First-principles data

SevenNet-0 (machine-learned potential) run on WNiPd3 (Cm) finished: formation enthalpy = -0.08 eV per atom
DFT-r2SCAN run on BaPtO3 (C2/m) finished: closest Pt–O contact distance = 2.02 angstrom, closest Ba–O contact distance = 2.53 angstrom
r2SCAN+rVV10 run on YAs (P63/mmc) finished: atomic volume = 29.9 Å³ per atom; vs experiment: YAs (Fm-3m): volume 24.21 Å³/atom (diffraction)
DFT-HSE06 run on BaGeF6 (R-3m), interstitial fluorine finished: E(0/+) - E_VBM = 1.00 eV, E_CBM - E(0/+) = 7.57 eV, E(−/0) - E_VBM = 3.27 eV, E_CBM - E(−/0) = 5.30 eV
DFT-r2SCAN run on Ag2AuF (R3m) finished: average interband contribution to Im(ε) in the 800–2500 nm range = 0.00
DFT-r2SCAN run on ordered In0.875Ga0.125Sb (P-4m2), uniaxially strained by +0.8% along [110] finished: mean ε_trans = -0.283 %
DFT-r2SCAN run on Zr3CoNiIrAl3 (P-6), (11-20) surface, ending in Al over Zr finished: workfunction = 3.76 eV
DFT-r2SCAN run on (10-12)-oriented CaZrRuO6 surface (P-31c), O-terminated, with O and O beneath finished: shift of the outer O atoms toward the vacuum, relative to the slab midplane = -0.23 angstrom
DFT-r2SCAN run on Rh7Al (Fm-3m) finished: atomic volume = 13.7 Å³ per atom
r2SCAN+rVV10 run on C14H9BrN4O (C2/m) finished: density-of-states mass of conduction electrons = 4.4 m_0, conduction-band effective DOS at 300 K = 2.3e+20 cm^-3, energy separation between the two lowest conduction bands = 0.14 eV, mh* = 4.0 m_0, mdh* = 6.8 m_0, valence-band effective DOS at 300 K = 4.5e+20 cm^-3
r2SCAN+U+rVV10 shifted to the HSE06 gap run on TlMn2Br6 (P-31m) finished: n∞ = 2.77, ε_inf = 7.68, refractive index at 589 nm = 1.66, birefringence Δn at long wavelengths = 0.133, birefringence (λ = 589 nm) = 0.279, direct absorption edge (α = 1 μm⁻¹) = 0.83 eV
PBEsol+D3(BJ) run on CuAs2O6 (P-1) finished: net magnetic moment μ = 0.11 μB/atom
DFT-r2SCAN run on PtCuAg2 (P4mm) finished: average interband contribution to Im(ε) in the 800–2500 nm range = 24
r2SCAN+rVV10 run on Hf3SiS8 (C2/m) finished: atomic volume = 22.7 Å³ per atom
r2SCAN + SOC run on HgGeSe (C2/m), electrons as charge carriers (remark: The undoped crystal's own electrons and holes change the coefficient by 10 μV/K or more up to 10²¹ per cm³ at 300 K, up to 10²¹ at 600 K and up to 10²¹ at 900 K, and the second set's often at heavier doping and lower temperature too. Those values hang on the overlap, and on giving electrons and holes the same relaxation time. r2SCAN can close a real gap. HSE06 gives these bands no gap) finished: peak relaxation-time-normalized power factor at 300 K = 4.3 ×10¹⁰ W/(m K² s), peak relaxation-time-normalized power factor at 600 K = 16 ×10¹⁰ W/(m K² s), peak relaxation-time-normalized power factor at 900 K = 31 ×10¹⁰ W/(m K² s)
r2SCAN with HSE06 band edges run on Sr8PtSi2O14 (C2), strontium-on-platinum antisite, at the chemical potential limit most favorable to the defect (remark: further charges may be stable) finished: defect formation energy at mid-gap = 2.53 eV
r2SCAN with HSE06 band edges run on ZrGe2 contact on SiGe (100) finished: Schottky barrier Φn = 0.59 eV, Schottky barrier Φp = 0.44 eV
DFT-r2SCAN run on Zr2TiRu3 (P4/mmm) finished: Ti quadrupolar coupling magnitude = 4.07 MHz, position of the highest-frequency peak in the titanium NQR spectrum = 0.873 MHz
r2SCAN with HSE06 band edges run on GaAlN2 (P3m1), N on Al's site finished: number of unpaired electrons (q = +2) = 0.00, number of unpaired electrons (q = +1) = 1, number of unpaired electrons (q = 0) = 0.00, number of unpaired electrons (q = -1) = 1, number of unpaired electrons (q = -2) = 0.00, number of unpaired electrons (q = -3) = 1
DFT-PBEsol run on Ta3NbNi2Si4 (Cm) finished: N(E) within ~0.4 eV of EF = 0.306 states/eV per atom, isotropic shear modulus μ (Hill approximation) = 137.9 GPa, VRH-averaged elastic modulus E = 344.0 GPa, ω_max(Γ) of the simulation cell = 508.4 cm⁻¹, E_mix (ref. Nb2NiSi2 and Ta2NiSi2, both Immm) = -1.291 meV/atom, Poisson's ratio (Voigt–Reuss–Hill average) = 0.247
MS0 run on (1 0 0)-oriented CuIn2PSe2 surface (I-4m2), t_film = 10.3 Å finished: surface EA = 4.36 eV
r2SCAN+rVV10 run on Na2Sn3Te6 (C2/m) finished: Re εr at 633 nm wavelength = 9.1, imaginary permittivity ε″ at 633 nm = 6.6
DFT-r2SCAN run on CeRhPbH2 (P63/mmc) finished: reflectance dip wavelength = 570 nm, reflectance at the dip minimum = 30 %
DFT-r2SCAN run on LaNi2SbP (P4/nmm), 121Sb Mössbauer spectrum finished: Sb isomer shift relative to InSb = 2.09 mm/s, Sb quadrupole interaction eQV_zz = -2.53 mm/s, principal EFG component Vzz at the Sb site = 5.76 ×10²¹ V/m², asymmetry parameter of the electric field gradient at Sb = 0.00
rVV10 run on HfZrPtSe6 (P3m1), +0.5% biaxial strain in the (0001) plane finished: frequency of the lowest Γ-point optical mode (negative values denote imaginary frequencies) = 20.49 cm⁻¹
r2SCAN with HSE06 band edges run on ordered Mg0.75Hg0.25S (Pmn21), interstitial magnesium (remark: further charges may be stable) finished: zero-phonon line for hole capture in charge state 0 = 1.80 eV, Franck–Condon shift for hole capture at charge 0 = 1.07 eV, average phonon energy ⟨ħω⟩ for hole trapping at a defect of charge 0 = 24 meV, lower bound on the HR factor for hole capture at charge 0 = 45.4, classical hole capture barrier (q = 0) = 0.13 eV, emission peak energy for radiative hole capture in charge state 0 = 0.74 eV
DFT-r2SCAN run on LaPt2Al5 (Immm) finished: absorption cross section per particle volume (C_abs/V) for a small sphere immersed in water, 400 to 700 nm = 14 μm²/μm³, absorption cross section per particle volume (C_abs/V) for a small sphere immersed in water, 700 to 1350 nm = 5.7 μm²/μm³
r2SCAN+U+rVV10 run on LiCaMnCl5 (C2/c) finished: VB1–VB2 splitting in the spin channel of the VBM = 0.05 eV
r2SCAN+rVV10 run on SiS2 (P21/c) finished: highest lattice vibrational frequency = 623 cm⁻¹, highest zone-center longitudinal optical phonon frequency = 623 cm⁻¹, DOS-weighted average phonon frequency ωav = 308 cm⁻¹, Debye temperature from the mean phonon frequency = 590 K, largest phonon DOS gap = 46 cm⁻¹, vibrational zero-point energy = 57.2 meV/atom
DFT-r2SCAN run on Ti4TaAl2C3 (R3m), chlorine substitutional on carbon (site 3 of 3), 1 out of 12 finished: N(E) within ~0.4 eV of EF = 0.359 states/eV per atom
r2SCAN+U run on ScPuF6 (Fm-3m) finished: closest Sc–F contact distance = 2.02 angstrom, closest Pu–F contact distance = 2.30 angstrom
r2SCAN+rVV10 run on Fm-3m Cu(100) on P-43m Cu3VS4(100) finished: shortest interatomic distance across the interface = 2.28 angstrom, dipole potential step across the interface = -0.397 eV